1. cubic InCr₄Se₈ (space group F4̄3m): r2SCAN cell volume per atom 23 Å³ per atom
2. trippkeite CuAs₂O₄: HSE06+D3 cell volume per atom 14 Å³ per atom; vs experiment: volume = 14.69 Å³/atom (diffraction)
3. monoclinic Au₂Ga₂GeO₆ (space group C2/m), under 9 GPa pressure: optPBE-vdW cell volume per atom 12 Å³ per atom
4. triclinic MgGa₂SSe₃ (space group P1): r2SCAN cell volume per atom 25 Å³ per atom